{"compound": "γ-Na2ZrF6", "method": "r2SCAN shifted to the HSE06 gap", "refractive index n (λ → ∞)": 1.45, "optical permittivity ε_opt": 2.10, "refractive index at a wavelength of 589 nm": 1.46, "static electronic birefringence": 0.011, "birefringence at 589 nm": 0.011, "Abbe number V_d": 83}
{"compound": "CuZn11Ga17", "space_group": "Cm", "method": "r²SCAN", "unscreened plasma frequency [eV]": 4.34, "RMS Fermi velocity [×10⁵ m/s]": 6.77, "ρ_0λ product [×10⁻¹⁶ Ω m²]": 19.5, "ω_p,min [eV]": 4.15, "maximum plasma frequency [eV]": 4.55, "ρλ product along the best axis [×10⁻¹⁶ Ω m²]": 18.3}
{"compound": "Tl2Ag2Se3S", "space_group": "C2", "method": "r2SCAN+rVV10", "density of states at the Fermi level [per eV per atom]": 0.006}
{"compound": "monoclinic ZrO2", "space_group": "P21/c", "system": "Sc on Zr's site next to a vacancy of O", "method": "r²SCAN", "(+2/+1) defect level above the top of the valence band [eV]": -0.22, "(+1/0) defect level above the top of the valence band [eV]": 3.21, "(0/−1) defect level above the top of the valence band [eV]": 3.76}
{"compound": "TbAgPb", "space_group": "P63mc", "method": "r²SCAN", "electron occupation of the 5d subshell per terbium atom": 2.1, "Tb 5d-band center vs. E_F (occupied states) [eV]": -2.45, "electron occupation of the 4d subshell per silver atom": 9.7, "Ag 4d-band center vs. E_F (occupied states) [eV]": -5.51, "electron occupation of the 6s subshell per lead atom": 1.5, "Pb 6s-band center vs. E_F (occupied states) [eV]": -9.39}
{"compound": "ordered Ba0.25Sr0.75F2", "space_group": "Pm-3m", "system": "S_F defect", "method": "r2SCAN with HSE06 band edges", "remark": "further charges may be stable", "emission bandwidth at 300 K for hole capture by a center of charge -1 [eV]": 0.60}
{"compound": "Sr3EuN2Cl2", "space_group": "Cm", "method": "r²SCAN", "electron occupation of the 5d subshell per europium atom": 1.2, "Eu 5d-band center vs. VBM (occupied states) [eV]": -3.08, "electron occupation of the 4f subshell per europium atom": 6.9, "Eu 4f-band center vs. VBM (occupied states) [eV]": -0.12, "electron occupation of the 2p subshell per nitrogen atom": 4.6, "N 2p-band center vs. VBM (occupied states) [eV]": -2.42}
{"compound": "Ti2Rh3Sn", "space_group": "P-3m1", "method": "r²SCAN", "interband ε_2 averaged over 800–2500 nm": 32}
{"compound": "Mg4CuAu5", "space_group": "P4/mmm", "method": "r²SCAN", "average Bader volume per Mg atom [Å3]": 5.6, "average Bader volume per Cu atom [Å3]": 11.8, "average Bader volume per Au atom [Å3]": 26.8}
{"compound": "ordered ZrI2.5Cl0.5", "space_group": "Amm2", "method": "PET-OMat-S+D3(BJ) (machine-learned potential)", "E_form [eV per atom]": -1.4}
{"compound": "RbNpBr6", "space_group": "C2/m", "method": "r2SCAN+rVV10", "electron occupation of the 4p subshell per rubidium atom": 6.0, "Rb 4p-band center vs. VBM (occupied states) [eV]": -9.97, "electron occupation of the 6d subshell per neptunium atom": 2.5, "electron occupation of the 5f subshell per neptunium atom": 3.8, "Np 5f-band center vs. VBM (occupied states) [eV]": -1.25, "electron occupation of the 4p subshell per bromine atom": 5.2}
{"compound": "ScHf2Ni4Ge2Si2", "space_group": "Immm", "method": "r²SCAN", "imaginary part of the interband dielectric function at 0.5 eV": 28, "imaginary part of the interband dielectric function at 0.75 eV": 25, "imaginary part of the interband dielectric function at 1 eV": 21, "imaginary part of the interband dielectric function at 1.25 eV": 20, "imaginary part of the interband dielectric function at 1.5 eV": 21, "imaginary part of the interband dielectric function at 2 eV": 19}
{"compound": "CsCl-type NiMn", "method": "HSE06", "electronic DOS in a window of about ±0.2 eV centered on the Fermi energy [states/eV per atom]": 0.126, "spin polarization near the Fermi level [%]": 100, "highest spin moment of any atom [μB]": 4.068}
{"compound": "YSc2Zr2N5", "space_group": "R-3m", "system": "spin-orbit: if heavy", "method": "r²SCAN", "ω_log [meV]": 39.9, "intrinsic London penetration depth from r²SCAN, with any correction for spin-orbit coupling [nm]": 45, "r2SCAN superconducting coherence length in the clean limit, including any spin-orbit correction [nm]": 741, "r2SCAN pairing gap variation over the Fermi surface, with spin-orbit correction if any [%]": 38, "λ_ep⟨(ħω)²⟩ in r²SCAN, including any correction for spin–orbit coupling [meV²]": 902}
{"compound": "Sr4Hf3SnO12", "space_group": "P-1", "method": "r²SCAN", "wavenumber of the most intense infrared band [1/cm]": 210, "I_IR of the strongest band [km/mol]": 1978, "IR intensity summed over all modes [km/mol]": 19953, "highest polar longitudinal optical phonon frequency [1/cm]": 717}
{"compound": "Pb4STe3", "space_group": "R3m", "method": "PBEsol", "volume [Å³/atom]": 32}
{"compound": "NbP2O7", "space_group": "P21", "system": "at 600 K", "method": "r²SCAN", "median mean free path of heat-carrying phonons [nm]": 4.3, "median phonon group velocity (heat-carrying modes) [km s⁻¹]": 2.8, "median relaxation time of heat-carrying phonons [ps]": 1.5}
{"compound": "K2RhN2", "space_group": "P-3m1", "method": "r²SCAN", "nitrogen electric field gradient (V_zz) [×10²¹ V/m²]": 0.53, "EFG asymmetry (N)": 0.00, "magnitude of C_Q(N) [MHz]": 0.260, "N NQR frequency ν_NQR (highest line) [MHz]": 0.195}
{"compound": "Ir2Ag5", "space_group": "C2/m", "method": "PBEsol", "min. optical phonon freq. at Γ (imag. as negative) [1/cm]": 78.73}
{"compound": "vertical Ca(OH)2/InSe heterostructure of monolayers", "method": "r2SCAN+rVV10 with HSE06 band edges", "conduction band step from InSe to Ca(OH)2 [eV]": 3.09}
{"compound": "K3NaCu2H6", "space_group": "P-3m1", "method": "r²SCAN", "density of states effective mass for electrons [m₀]": 0.99, "effective conduction band density of states (300 K) [cm⁻³]": 2.5e+19, "energy separation to the next conduction band [eV]": 2.09, "effective mass of a hole (m*_h) [m₀]": 3.0, "hole density-of-states effective mass [m₀]": 12, "N_v at 300 K [cm⁻³]": 1e+21}
{"compound": "Au5Zn3", "space_group": "P4/mmm", "system": "at 10 GPa", "method": "HSE06", "volume [Å³/atom]": 15}
{"compound": "open-framework Si (Si24)", "space_group": "Cmcm", "system": "+1% biaxial strain in the (010) plane", "method": "EDIP (force field)", "min. optical phonon freq. at Γ (imag. as negative) [1/cm]": 20.93}
{"compound": "Ti2Rh", "space_group": "I4/mmm", "system": "+1% biaxial strain in the (100) plane, other dimensions held", "method": "PBEsol", "min. optical phonon freq. at Γ (imag. as negative) [1/cm]": 169.4}
{"compound": "MgRhAgIn", "space_group": "F-43m", "method": "r²SCAN", "perceptual lightness L*": 75, "CIELAB a*": 4, "yellowness (b*)": 19, "C*": 19}
{"compound": "CaLaZnIn", "space_group": "Imm2", "method": "PET-OMat-S (machine-learned potential)", "volume [Å³/atom]": 28}
{"compound": "Pd5Te", "space_group": "C2/m", "method": "r2SCAN+rVV10, from the Fermi surface", "⟨ω_p⟩ [eV]": 4.19}
{"compound": "Mn5AuCl12", "space_group": "C2/m", "method": "r2SCAN+U+rVV10", "net magnetization [μ_B/atom]": 0.0}
{"compound": "cubic LaCoO3", "method": "r2SCAN+U", "E_form [eV per atom]": -2.5, "experiment": "LaCoO3 (R-3c): formation enthalpy = -2.554 eV/atom (powder, 298.15 K, acid solution calorimetry)"}
{"compound": "CuRh2Te4", "space_group": "C2/m", "method": "r²SCAN", "bulk elastic modulus [GPa]": 75}
{"compound": "K3Cr2Cl7", "space_group": "I4/mmm", "method": "r2SCAN+U+rVV10", "magnetization [T]": 0.31, "spin polarization at the Fermi level [%]": 100}
{"compound": "CoNi2Pd6", "space_group": "Fmmm", "method": "r²SCAN", "volumetric mass density [g/cm^3]": 11}